Computed values

Within r²SCAN, Cu3TaS3Se in R3m is found to have a frequency of the lowest Γ-point optical mode (negative values denote imaginary frequencies) of 82.46 cm⁻¹, a lattice thermal conductivity (κxx + κyy + κzz)/3 at room temperature of 4.938 W/m-K, a κ_lat ⊥ c at room temperature of 4.742 W/m-K, a lattice thermal conductivity parallel to c (300 K) of 5.331 W/m-K and a lattice thermal conductivity (κxx + κyy + κzz)/3 at room temperature with one isotope per element of 4.981 W/m-K. Cd2OS in P3m1 was studied in r²SCANh, where its calculated band gap equals 0.5 eV. the (100) orthorhombic Hg2GeO4 surface in No. 70 (outermost layer 2 O, subsurface Hg2Ge, from the bulk band edges) was studied in r²SCAN, where its E_vac − E_VBM equals 7.1 eV. Within r²SCAN + spin-orbit coupling, monoclinic AlLaTe2 in No. 6 (remark: The undoped crystal's own electrons and holes change the coefficient by 10 μV/K or more up to 10¹⁸ per cm³ at 600 K and up to 10¹⁹ at 900 K, and the second set's often at heavier doping and lower temperature too. Those values hang on the gap, and on giving electrons and holes the same relaxation time. r2SCAN usually makes a gap too narrow. HSE06 gives these bands a gap of 0.56 eV) is found to have a Seebeck coefficient at zero doping and T = 300 K of 313 μV K⁻¹, a Seebeck coefficient at zero doping and T = 600 K of 152 μV K⁻¹ and a Seebeck coefficient at zero doping and T = 900 K of 93 μV K⁻¹. Within r²SCAN+U+rVV10, monoclinic CrScKCl6 in No. 15 is found to have a ΔHf of -2.0 eV per atom. HfTi2Se6 in P-31m was studied in rVV10, where its electronic DOS in a window of about ±0.4 eV centered on the Fermi energy equals 0.377 states/eV per atom. ThFe4P12 in Im-3 was studied in GW (G₀W₀@r²SCAN), where its calculated band gap equals 1.0 eV. Si39BC39As in P1 was studied in r²SCAN, where its ΔHf equals -0.3 eV per atom. Within r²SCAN, Pd2HfIn in Fm-3m is found to have a cohesive energy of 4.97 eV per atom. Ga_Na in monoclinic Ga2Na2GeO6 in No. 12 was studied in HSE06 (remark: further charges may be stable), where its (+2/0) defect level above the top of the valence band equals 3.40 eV and its (+2/0) defect level below the bottom of the conduction band equals 1.75 eV. orthorhombic Sn3Sc2TeO12 in No. 65 was studied in r²SCAN, where its net magnetic moment μ equals 0.0 μB/atom. monoclinic GaSc6As2Se3 in No. 12 was studied in r²SCAN, where its orbital-resolved DOS at EF for Sc 3d (eV⁻¹ per Sc atom) equals 0.46, its orbital-resolved DOS at EF for Ga 4s (eV⁻¹ per Ga atom) equals 0.002, its orbital-resolved DOS at EF for Ga 4p (eV⁻¹ per Ga atom) equals 0.34, its orbital-resolved DOS at EF for As 4s (eV⁻¹ per As atom) equals 0.002, its orbital-resolved DOS at EF for As 4p (eV⁻¹ per As atom) equals 0.052 and its orbital-resolved DOS at EF for Se 4p (eV⁻¹ per Se atom) equals 0.050. Within r²SCAN+D3(BJ)-ATM, rhombohedral ordered In0.6Al0.4N in No. 160 is found to have a calculated band gap of 0.6 eV. In experiments on In0.6Al0.4N (alloy, P63mc), the optical gap is 2.3 eV (film, 298 K, apparent gap, high residual carrier concentration, optical transmittance). Within r²SCAN, cubic Co2U in No. 227 is found to have an EFG Vzz (U) of 0.00 ×10²¹ V/m², an EFG Vzz (Co) of -2.08 ×10²¹ V/m², a quadrupole asymmetry parameter for cobalt of 0.00, a magnitude of the Co quadrupole coupling constant of 21.1 MHz and a max. NQR freq. (Co) of 4.53 MHz. Within r²SCAN, hexagonal Ni5Gd in No. 191 is found to have a net magnetic moment μ of 0.9 μB/atom. In experiments on it, the saturation moment per atom is 1.033 μB. the Cu(Ag) alloy at 850 K was studied in r²SCAN, where its segregation free energy at grain boundaries (ΔF_seg) equals -0.347 eV, its segregation energy at the most favorable site equals -0.613 eV and its volume misfit of the solute atom equals 6.21 Å³. Within r²SCAN, tetragonal AlNi7Sb2P2 in No. 139 is found to have an interband contribution to ε2 at 3 eV of 11 and an interband contribution to ε2 at 5 eV of 6.7. Within r²SCAN, orthorhombic Co2TaZr in No. 38 is found to have a mean atomic volume of 15 Å³ per atom. Within r²SCAN, rhombohedral Zn8Au6Cu in No. 148 is found to have a CIELAB lightness of 86, a CIELAB a* (+ red, − green) of -3, a CIE b* of 5 and a chroma (C*ab) of 6. hexagonal AlNb3C2 in No. 194 was studied in PBEsol, where its ΔHf equals -0.6 eV per atom. Within HSE06, Li4GeS4 in Pnma is found to have a mean atomic volume of 18 Å³ per atom. Experiment gives Li4GeS4 (Pnma) a volume of 18.59 Å³/atom (diffraction). the (100) monoclinic Ti4Ba3O9 surface in No. 5 (outermost layer O, subsurface Ba, from the bulk band edges) was studied in r²SCAN+U (remark: The ionisation energy lies outside the usual range, so it may be wrong), where its E_vac − E_VBM equals 1.8 eV. Within r²SCAN+U, RaLa2Cr2O7 in I4/mmm is found to have a separation of the two highest valence bands in the VBM spin channel of 0.00 eV. orthorhombic Mn3Ge in No. 59 was studied in r²SCAN, where its pressure dependence ∂νi/∂P of the highest-frequency vibration equals 5.5 cm-1/GPa, its Grüneisen parameter γi of the highest-wavenumber mode equals 1.49, its lowest mode Grüneisen constant from 50 cm-1 upwards equals -0.2 and its B equals 71 GPa. As measured, Mn3Ge (hexagonal, P63/mmc) has a bulk modulus of 66 GPa (resonant ultrasound spectroscopy).